Simulation summary

At the r2SCAN+rVV10 level, the (001) surface of Y5InTe4 (I4/m) shows an E$_{surf}$ of 0.66 J m-2. According to r²SCAN, the (131) face of LaPt$_{2}$Si (Cmcm, no. 63) has a workfunction of 3.71 eV. At the r2SCAN+rVV10 level, Mg4ZnSe5 (R3m) shows an average Bader charge of Mg of 1.65 e, an average Bader charge of Zn of 0.84 e and an average Bader charge of Se of -1.49 e. At the r2SCAN+D3(BJ)-ATM level, SrSiTeO6 (P-6c2) (on the lattice of BaSiTeO6) shows a min. optical phonon freq. at Γ (imag. as negative) of 48.66 cm^-1, a mean electronic dielectric constant ε$_{∞}$ of 3.069, a static refractive index n(0) averaged over directions of 1.752 and a linear birefringence (e-ray index minus o-ray index) of -0.127. According to r2SCAN+U+rVV10, RbCoCl$_{3}$ (P6$_{3}$/mmc, no. 194) has a C$_{11}$ of 43.6 GPa, a C$_{12}$ of 15.2 GPa, a C$_{13}$ of 8.7 GPa, a C$_{33}$ of 63.8 GPa and a C$_{44}$ of 2.2 GPa. At the r²SCAN level, Ni6Cu5Sb (P2/m) shows a V$_{zz}$(Sb) of -5.37 ×10²¹ V/m², an asymmetry parameter of the electric field gradient at Sb of 0.15, an abs(C$_{Q}$) for Sb of 70.5 MHz and a highest NQR transition frequency for Sb of 21.0 MHz. At the r²SCAN level, the (0001) face of Sr$_{2}$Ir$_{5}$Ga$_{2}$ (R$\bar{3}$m, no. 166) shows a r2SCAN molecular adsorption energy of N$_{2}$ of -1.68 eV. According to r²SCAN, a nanosheet of VCl$_{3}$ has an EA of 6.09 eV. According to r²SCAN, AgAlSi$_{3}$O$_{8}$ (P$\bar{1}$, no. 2) (at 300 K) has a median group velocity of heat-carrying phonons of 1.9 km/s. According to HSE06 with spin–orbit coupling, n-type conduction in MgSn$_{2}$F$_{6}$ (P2$_{1}$/c, no. 14) has a maximum S²σ/τ at 300 K of 8.7 ×10¹⁰ W/(m K² s), a maximum S²σ/τ at 600 K of 24 ×10¹⁰ W/(m K² s) and a maximum S²σ/τ at 900 K of 36 ×10¹⁰ W/(m K² s). According to r²SCAN, the (10$\bar{1}$1) face of AlB2-type CrB$_{2}$ has a r2SCAN-calculated hydrogen adsorption energy ΔE_H of -0.575 eV. In experiments on CdSnO3 (perovskite structure, Pnma), the longitudinal speed of sound is 6.33 km/s (polycrystal) and the transverse speed of sound is 3.38 km/s (polycrystal). At the MACE-MPA-0 (machine-learned potential) level, CdSnO$_{3}$ (R3c, no. 161) shows a c$_{44}$ of 66.45 GPa, a highest Gamma-point phonon wavenumber of the calculated cell of 665.0 cm^-1, a ν$_{VRH}$ of 0.302, a longitudinal wave speed c$_{L}$ in a polycrystal of 5.722 km/s, a transverse elastic wave velocity in the polycrystal of 3.045 km/s and an elastic-constant Debye temperature T$_{D}$ of 432.6 K. At the r²SCAN level, Na$_{3}$Ca$_{2}$TaS$_{6}$ (C2/m, no. 12) shows a V$_{zz}$(Ca) of 0.65 ×10²¹ V/m², an asymmetry parameter of the electric field gradient at Ca of 0.19, an abs(C$_{Q}$) for Ca of 0.640 MHz, a highest NQR transition frequency for Ca of 0.137 MHz, a V$_{zz}$(Ta) of -4.91 ×10²¹ V/m² and an asymmetry parameter of the electric field gradient at Ta of 0.39. According to r²SCAN, NiRh$_{6}$Al$_{5}$ (Cmmm, no. 65) has a V$_{zz}$(Ni) of -3.92 ×10²¹ V/m², an asymmetry parameter of the electric field gradient at Ni of 0.97, an abs(C$_{Q}$) for Ni of 15.3 MHz and a highest NQR transition frequency for Ni of 8.79 MHz. At the r²SCAN level, Y$_{5}$Ir$_{2}$Au (I4/mcm, no. 140) (remark: metallic, and in good metals electrons carry most of the heat) shows a ratio of bulk modulus to shear modulus of 3.55, a longitudinal elastic wave velocity (v$_{l}$) of 3.47 km/s, a transverse wave speed c$_{T}$ of 1.57 km/s, a v$_{m}$ of 1.77 km/s, a θ$_{D}$ of 182 K and a κ$_{L}$,min of 0.44 W m⁻¹ K⁻¹. At the r2SCAN with spin–orbit coupling level, mobile holes (h⁺) in AgCu$_{2}$NbSe$_{4}$ (P$\bar{4}$2m, no. 111) shows a maximum S²σ/τ at 300 K of 8.8 ×10¹⁰ W/(m K² s), a maximum S²σ/τ at 600 K of 26 ×10¹⁰ W/(m K² s) and a maximum S²σ/τ at 900 K of 42 ×10¹⁰ W/(m K² s). According to r2SCAN+U, Tl2VF5 (C2/c) has a mean atomic spin moment of vanadium including its induced spin density of 2 μB. At the r²SCAN level, LaPt5 on AlN(000-1) shows a specific interface energy γ$_{i}$ of 1.33 J m-2. At the r²SCAN level, TiNb$_{2}$Zn$_{6}$ (P6/mmm, no. 191) shows an atomic volume of 15.1 A^3/atom. According to r2SCAN+U, defect antifluorite Li$_{6}$CoO$_{4}$ has a square root of the c-axis mean-square displacement (MSD) of Li at 298 K of 0.098 Å, an rms thermal displacement of Li atoms normal to the c axis at 298 K of 0.102 Å, a square root of the c-axis mean-square displacement (MSD) of Co at 298 K of 0.082 Å, an rms thermal displacement of Co atoms normal to the c axis at 298 K of 0.071 Å, a square root of the c-axis mean-square displacement (MSD) of O at 298 K of 0.078 Å and an rms thermal displacement of O atoms normal to the c axis at 298 K of 0.079 Å. At the r2SCAN+rVV10 with HSE06 band edges level, interstitial H (H$_{\mathrm{i}}$) in NbS$_{3}$ (P2$_{1}$/c, no. 14) (in the growth that favours it most) shows an energy of defect formation with the Fermi level at the gap centre of 1.46 eV. At the r²SCAN level, Cu$_{3}$Au$_{8}$Ga$_{2}$ (P2/m, no. 10) shows an average Bader charge of Cu of 0.35 e, an average Bader charge of Au of -0.33 e and an average Bader charge of Ga of 0.79 e. According to r²SCAN, Ca$_{6}$Pd$_{2}$Sn (Immm, no. 71) has an atomic volume of 28.9 A^3/atom. At the r²SCAN level, Na$_{2}$MgScF$_{7}$ (Imma, no. 74) shows an energy above the convex hull of 10 meV per atom, a cohesive energy per atom of 4.97 eV/atom and a mass density of 2.90 g/cm^3. At the rev-vdW-DF2+SOC level, CrCo5 (Cmmm) (remark: doubtful) shows a net magnetization of 0.56 Bohr magnetons per atom. In experiments on CaAuP (P63/mmc), the volume is 20.47 Å³/atom (diffraction). According to MACE-MPA-0 (machine-learned potential), CaAuP (P6$_{3}$/mmc, no. 194) has an atomic volume of 20.9 A^3/atom. According to r2SCAN+rVV10, Zr2BCl2 (R-3m) has a real part of the relative permittivity at 633 nm of 2.7 and an imaginary part of the dielectric function at 633 nm of 5.1. According to r²SCAN, Cu$_{2}$FeSn$_{3}$S$_{8}$ (R$\bar{3}$m, no. 166) (at 300 K) has a median free path ℓ of the phonons that carry heat of 59 nm, a median group velocity of heat-carrying phonons of 2.6 km/s and a median relaxation time τ of the heat carriers of 20 ps. According to r2SCAN+rVV10, the (130) face of Cs$_{2}$PdBi$_{2}$ (Cmcm, no. 63) (Cs-terminated, with a half-occupied layer of Bi and Cs beneath, from the bulk band edges) has a VBM depth below vacuum of 2.74 eV. At the r2SCAN+rVV10 level, BaAg$_{2}$TiSe$_{3}$S (P1, no. 1) (remark: without LO-TO splitting) shows an ω$_{max}$(Γ) of 415 cm^-1. According to r²SCAN, Zr$_{4}$ZnO$_{2}$ (Cmcm, no. 63) has an unscreened plasma frequency of 2.90 eV, a root-mean-square Fermi velocity of 3.55 ×10⁵ m/s, a ρ·λ of 22.6 ×10⁻¹⁶ Ω m², a smallest principal plasma frequency of 2.43 eV, a largest principal plasma frequency of 3.56 eV and an electrical resistivity times electron mean free path (ρ·λ) for transport along the best axis of 16.0 ×10⁻¹⁶ Ω m². Experimentally, Co3B (Pnma) has a saturation moment per atom of 0.84 μB (Fe3C type, bulk magnetic measurements). According to r2SCAN with spin–orbit coupling, Co$_{3}$B (Pnma, no. 62) has a spin-only saturation magnetization μ₀M_s of 1.33 T.